Within r²SCAN, alpha-GeTe (R3m) is found to have a V/N of 28 A^3/atom. In experiments on GeTe (Fm-3m), the volume is 26.81 Å³/atom (diffraction). NaCl-type LaTe (biaxial ε_∥ = -3%, (111) plane) was studied in GGA-PBEsol, where its V/N equals 32 A^3/atom. Experimentally, unstrained LaTe (Fm-3m) has a volume of 33.22 Å³/atom (diffraction). Within r2SCAN+rVV10, HgCaOBr2 (P2_1/m) is found to have a V/N of 25 A^3/atom. MgPt2ZnSn2 (P-4m2) was studied in r2SCAN+rVV10, where its V/N equals 20 A^3/atom. IrMg2Lu2 (I4/mmm) was studied in r2SCAN+rVV10, where its V/N equals 22 A^3/atom. Within PET-OMAD-S (machine-learned potential), ordered CdSe0.5Te0.5 (R3m) is found to have a V/N of 31 A^3/atom. Within GGA-PBEsol, WTaN2 (P-6m2) is found to have a V/N of 10 A^3/atom. zincblende BAs (biaxial ε_∥ = +0.8%, (111) plane) was studied in GGA-PBEsol, where its V/N equals 14 A^3/atom. As measured, unstrained BAs (F-43m) has a volume of 13.63 Å³/atom (diffraction).